Simulation summary

1. Ba3ThS7 [Imm2]: r2SCAN+rVV10 avg. Bader charge (Ba) 1.48 e, avg. Bader charge (Th) 2.35 e, avg. Bader charge (S) -0.97 e
2. Pt2FeSc [P4/mmm]: r2SCAN ratio of absorption cross-section to particle volume for a small sphere suspended in water at wavelengths of 400 to 700 nm 11 μm²/μm³, ratio of absorption cross-section to particle volume for a small sphere suspended in water at wavelengths of 700 to 1350 nm 5.6 μm²/μm³
3. AsTeS2 [P1], free holes: r2SCAN + SOC (remark: The undoped crystal's own electrons and holes change the coefficient by 10 μV/K or more up to 10¹⁸ per cm³ at 900 K, and the second set's often at heavier doping and lower temperature too. Those values hang on the gap, and on giving electrons and holes the same relaxation time. r2SCAN usually makes a gap too narrow. HSE06 gives these bands a gap of 1.45 eV) Seebeck coefficient at 900 K and a carrier concentration of 1e+18 cm⁻³ 459 uV/K, Seebeck coefficient at 900 K and a carrier concentration of 1e+19 cm⁻³ 504 uV/K, Seebeck coefficient at 900 K and a carrier concentration of 1e+20 cm⁻³ 309 uV/K, Seebeck coefficient at 900 K and a carrier concentration of 1e+21 cm⁻³ 115 uV/K
4. Y8In2Ga [C2/m]: r2SCAN Y 4d PDOS per atom integrated over occupied states 2.0, band center ε_4d − EF of occupied Y states -1.21 eV, In 5s PDOS per atom integrated over occupied states 1.2, band center ε_5s − EF of occupied In states -5.81 eV, In 5p PDOS per atom integrated over occupied states 2.6, band center ε_5p − EF of occupied In states -1.75 eV
5. delafossite copper indium oxide [R-3m]: PBEsol average volume per atom 13.7 Å³ per atom; vs experiment: volume = 13.60 Å³/atom (diffraction)
6. Ag2SrSi2 (001) [I4/mmm], terminated by 2 Ag over Si: r2SCAN electron work function 3.58 eV
7. MgZrRhAl [F-43m]: PET-OMat-S (machine-learned potential) bulk modulus 122 GPa
8. FeLa2LiO6 [R-3]: r2SCAN+U avg. Bader charge (Li) 0.90 e, avg. Bader charge (La) 2.17 e, avg. Bader charge (Fe) 1.98 e, avg. Bader charge (O) -1.20 e
9. fergusonite LuNbO4 [C2/c], Ni on Nb's site: r2SCAN with HSE06 band edges (remark: further charges may be stable) number of unpaired electrons per defect of charge +3 0.00, number of unpaired electrons per defect of charge +2 3, number of unpaired electrons per defect of charge 0 1, number of unpaired electrons per defect of charge -1 4, number of unpaired electrons per defect of charge -2 3, number of unpaired electrons per defect of charge -3 2
10. Ti4LiO8 [Cm]: r2SCAN (remark: the magnetic order is undecided) maximum local magnetic moment 0.21 Bohr magnetons, saturation magnetisation μ_0M_s 0.08 T, FM stabilisation energy against the most favourable competing order 8 meV per magnetic atom
11. BaSrAs4 [Pm]: r2SCAN+rVV10 D(EF) 0.065 per eV per atom
12. GaLaGe2O7 [P2_1/c]: r2SCAN hull distance 4 meV per atom, cohesive energy 5.51 eV atom⁻¹, density 5.50 g/cm3
13. melilite-type MgBa2Ge2O7: r2SCAN αV/3 at room temperature 8.5 10⁻⁶/K, linear thermal expansivity α averaged over the range 300–1000 K 9.6 10⁻⁶/K, fully quasi-harmonic thermal expansion coefficient at room temperature 8.7 10⁻⁶/K, Grüneisen parameter γ at room temperature 1.03, thermal pressure coefficient at room temperature 2.0 MPa/K, zero-point volume expansion 0.65 % of volume
14. Tm2Ba3O5F2 [I4/mmm]: HSE06 (remark: 4f levels left out) calculated bandgap 5.26 eV
15. Ba3Ti2O7 [Fmm2]: HSE06 calculated minimum direct energy gap 4.04 eV, calculated energy gap including spin-orbit interaction 3.88 eV
16. Ni3Nb [Pmmn]: r2SCAN single-axis rms displacement u_rms (Nb, 0 K) 0.033 Å, single-axis rms displacement u_rms (Ni, 0 K) 0.040 Å
17. beta-silicon nitride [P6_3/m], complex formed by a silicon vacancy and a substitutional carbon impurity at the silicon site: HSE06 (remark: the host may rearrange around C_Si–v_Si(-1); C_Si–v_Si can rearrange into a lower defect; v_Si can rearrange into a lower defect) pair binding energy for C_Si⁰ + V_Si⁻¹ → (C_Si–V_Si)⁻¹ (energy cost of separating the pair) 2.00 eV
18. Ca3Cr2Si3O12 [Ia-3d]: r2SCAN+U electron DOS effective mass 29 mₑ, effective conduction band density of states (300 K) 3.9e+21 cm^-3, gap to the next-higher conduction band in the same spin channel 0.00 eV, hole effective mass 8.2 mₑ, DOS effective mass m*_DOS (holes) 10 mₑ, Nv at room temperature 8e+20 cm^-3
19. BiTiNbO6 [P1], (001) surface, ending in half a plane of Bi over O and O: r2SCAN avg. surface energy γs 0.83 J/m², mean tensile surface stress τ (in-plane average) 0.4 N/m
20. Ti4MoNi [P4/mmm]: HSE03 average DOS within approximately ±0.4 eV of the Fermi level 1.124 states/eV per atom
21. Zn2Ba2GeSi [P4mm]: r2SCAN ⟨V_Bader⟩(Ba) 30.1 Å^3, ⟨V_Bader⟩(Zn) 16.7 Å^3, ⟨V_Bader⟩(Ge) 31.7 Å^3, ⟨V_Bader⟩(Si) 31.2 Å^3
22. spinel cobalt rhodite: r2SCAN average volume per atom 11.0 Å³ per atom
23. L21 MnNi2Si: r2SCAN maximum local magnetic moment 3.58 Bohr magnetons, saturation magnetisation μ_0M_s 1.10 T, magnitude of the spin polarisation of the Fermi-level density of states 23 %, FM stabilisation energy against the most favourable competing order 71.7 meV per magnetic atom
24. Mg2SiO4 [Fd-3m], Mg vacancy: HSE06 trap level Et − Ev (-1/-2) 1.79 eV, trap depth Ec − Et (-1/-2) 5.19 eV
25. Sn2GeSi (10-10) [P-3m1], H-terminated 11.0 Å slab: LDA calculated bandgap 0.00 eV
26. tetragonal CrO2(110) grown on cubic ZnTe(110): r2SCAN+rVV10 (remark: this method failed a lab check: work of separation) ideal work of separation 0.950 J/m²
27. aluminum monotelluride [R3m]: r2SCAN+rVV10 and r2SCAN (remark: signs depend on the cell's orientation) piezoelectric charge coefficient d15 1.2 pC/N, piezoelectric charge coefficient d22 -1.7 pC/N, piezoelectric charge coefficient d31 0.0 pC/N, piezoelectric charge coefficient d33 0.9 pC/N
28. Sr6As3P [Cm]: LDA calculated smallest direct gap 0.802 eV
29. C8H8Cu2N8 (011) [P2_1/c], terminated by Cu (out of Cu2C2N) over C, N, N2H, H, CuC2N (out of Cu2C2N) and N, from the bulk band edges: r2SCAN+rVV10 conduction band minimum below the vacuum level 2.40 eV
30. MnNa5O4 (010) [Pmn2_1], terminated by 2 Na over Na: r2SCAN+U calculated Eg,surf 1.31 eV
31. calcium disilicide [P6_3mc]: r2SCAN light transmittance τv of a 10 nm layer 33 %, spectral width of the indefinite-permittivity range 0.00 eV, absorptive part ε2 of the interband dielectric function averaged from 800 to 2500 nm 1.8
32. NbFeMg2O6 [R3], 600 K: r2SCAN+U third- to second-order force ratio F3/F2 in percent at classical thermal displacements 21, percentage contribution of four-phonon processes to the scattering of heat-carrying phonons 9, percentage of lattice thermal conductivity from wave-like tunnelling 18